DFT results

Calculations on NiTeO4 (space group P21/c) with r2SCAN+U yield a bulk modulus K of 164 GPa.

With r2SCAN+U, we obtain for NbVO₄ (space group C2/c, no. 15) a bulk modulus K of 182 GPa.

Calculations on NaAlSeS (space group Cc, no. 9) with r2SCAN meta-GGA yield a ΔE_hull of 1 meV per atom, a crystal binding energy relative to isolated atoms of 3.86 eV per atom and a crystal density of 2.75 g cm⁻³.

With MACE-MPA-0 (machine-learned potential), we obtain for GaGe2Sb (space group I-42d) (at 4.5 GPa) a volume per atom of 24.7 A^3/atom.

Calculations on TaNbSe₄ (space group C2/m, no. 12) with r2SCAN+rVV10 yield an unscreened Drude plasma frequency ħω_p of 4.15 eV, an unscreened plasma energy (minimum over polarisation directions) of 2.31 eV, a lowest bulk plasmon energy of 20.73 eV, a LSPR quality factor −ε′/ε″ (λ = 633 nm) of 0.03 and an α_s (opaque sample) of 55 %.

With HSE06 hybrid DFT, we obtain for Tl₂InCrCl₆ (space group R3̄, no. 148) a size of the largest magnetic moment inside any chromium atomic sphere of 2.79 μB.

With r2SCAN+rVV10, we obtain for a pyrite-type CuS₂ (100)/hexagonal NbAu₂ (112̄0) junction an ideal work of separation of 2.17 J m-2, a shortest interatomic distance across the interface of 2.35 Å and a V_CPD of 0.16 eV.

Calculations on K₂TlVCl₆ (space group P1̄, no. 2) with r2SCAN+U+rVV10 yield an average electron effective mass of 8.30 mₑ.

Calculations on TiNi₄H (space group Cmmm, no. 65) with r2SCAN meta-GGA yield a volume per atom of 9.7 A^3/atom.

With r2SCAN meta-GGA, we obtain for orthorhombic strontium stannate (space group Pnma, no. 62) (remark: no self-trapped carrier was found) an energy gain on self-trapping of an excess electron of 0.00 eV.

Experimentally, FeNbO4 (alloy, Pbcn) has a band gap of 2.08 eV (photoelectrochemical spectral response). Calculations on FeNbO4 (space group Pna21) with HSE06 hybrid DFT yield a computed VBM–CBM gap of 3.57 eV.

Calculations on HfNbCu2 (space group P3m1) with r2SCAN meta-GGA yield an enthalpy of formation of -0.03 eV per atom.

With r2SCAN meta-GGA, we obtain for PdPt₆Sb (space group P4/mmm, no. 123) an ε_1 at 633 nm of -9.9 and an imaginary permittivity ε″ at 633 nm of 29.

Calculations on V₉Ir (space group C2/m, no. 12) with r2SCAN meta-GGA yield a L* (CIELAB colour) of 80, a CIE a* of 1, a b* value of 3 and a C* value in CIELAB color space of 3.

Calculations on C₆H₁₈Cl₂CoN₁₈O₄ (space group P1, no. 1) with r2SCAN+rVV10 yield an absolute difference between majority- and minority-spin VBM energies of 0.62 eV and a CBM offset between the two spin channels of 1.04 eV.

With r2SCAN+U, we obtain for ZnAlVO4 (space group Imma) an electron m* (∥ b) of 2.4 mₑ and an electron effective mass along [100] of 4.7 mₑ.

With r2SCAN meta-GGA, we obtain for La2TaPt4Ge3 (space group P-4m2) a mean La Bader volume of 21.0 Å^3, a mean Ta Bader volume of 15.4 Å^3, a mean Pt Bader volume of 23.3 Å^3 and a mean Ge Bader volume of 15.9 Å^3.

With r2SCAN+rVV10, we obtain for a-LaSiZrOx (La:Si:Zr = 66:19:15) (remark: a learned potential made the glass) an electronic dielectric constant ε_el of 3.92 and an ε(0) of 20.8.

Experimentally, AgBr (Fm-3m) has an electronic permittivity of 4.6 and a refractive index of 2.24 (at 650 nm). Calculations on AgBr (silver bromide) (space group P4₂/mnm, no. 136) with DFT (PBEsol) (remark: doubtful) yield an average electronic part of the relative permittivity of 4.618 and a n_∞ (orientational average) of 2.149.

Calculations on cubic ZnSe (110) on a rhombohedral Cs₂O (0001) substrate with r2SCAN+rVV10 with HSE06 band edges yield a valence-band edge of ZnSe above that of Cs₂O of -2.03 eV and a conduction-band edge of ZnSe above that of Cs₂O of -1.96 eV.

Calculations on Sn on In's site in Ba4In2Te2Se5 (space group P4/mbm) (in the growth that favours it most) with r2SCAN+rVV10 with HSE06 band edges yield an E_f(q = +1, E_F = E_VBM) of -0.86 eV, an E_f(q = 0, E_F = E_VBM) of 0.57 eV and an E_f(q = -1, E_F = E_VBM) of 2.25 eV.

Calculations on Fe(BF₄)F (space group C2/c, no. 15) with HSE06 hybrid DFT yield a size of the largest magnetic moment inside any iron atomic sphere of 3.39 μB.

Calculations on Ba₈PdAu₂ (space group C2/m, no. 12) with r2SCAN meta-GGA yield an elastic constant C46 of 1.2 GPa.

With r2SCAN meta-GGA, we obtain for LiLa4CuO8 (space group Cmmm) an average electron effective mass of 3.00 mₑ.

With r2SCAN meta-GGA, we obtain for VNi6Pt (space group P-6m2) a bulk modulus K of 215 GPa.

Calculations on Cs₂PdPo₂ (space group Immm, no. 71) with r2SCAN+rVV10 shifted to the HSE06 gap yield an a-axis refractive index at 589 nm of 4.77, a refractive index along the b axis at 589 nm of 3.63 and a real part of the refractive index for E ∥ c at 589 nm of 2.39.

Calculations on a B-for-Al substitution (B(Al)) in InGa₂AlSb₄ (space group I4̄2m, no. 121) (1 of 5 replaced) with PET-MAD-S 1.6 (machine-learned potential) yield a substitution energy E_sub of 1.76 eV.

Calculations on ScRbO₂ (space group P6₃/mmc, no. 194) with PBEsol+U yield a computed smallest direct gap of 1.141 eV.

With r2SCAN with HSE06 band edges, we obtain for an O interstitial (Oᵢ) in PtIn₆Ge₂O₉ (space group Fm3̄m, no. 225) (Δμ at the growth limit of lowest defect ΔH_f) a formation energy for E_F in the middle of the band gap of 2.66 eV.

Calculations on MgSnTe₂ (space group R3̄m, no. 166) with HSE06 + spin-orbit coupling yield an undoped conductivity σ divided by scattering time τ at 300 K of 1.9 ×10¹⁸ per Ω m s, an undoped conductivity σ divided by scattering time τ at 600 K of 4.3 ×10¹⁸ per Ω m s and an undoped conductivity σ divided by scattering time τ at 900 K of 7.7 ×10¹⁸ per Ω m s.

With r2SCAN+rVV10, we obtain for TiHTeI (space group R3m, no. 160) a ΔE_hull of 34 meV per atom, a crystal binding energy relative to isolated atoms of 3.47 eV per atom, a crystal density of 6.06 g cm⁻³ and an E_form (SOC) of -0.659 eV per atom.

Calculations on Ir₇Sn₄B₃ (space group P6₃/m, no. 176) with r2SCAN meta-GGA yield an imaginary part of the interband dielectric function at 0.5 eV of 57, an imaginary part of the interband dielectric function at 0.75 eV of 48, an imaginary part of the interband dielectric function at 1 eV of 33, an imaginary part of the interband dielectric function at 1.25 eV of 28, an imaginary part of the interband dielectric function at 1.5 eV of 22 and an imaginary part of the interband dielectric function at 2 eV of 14.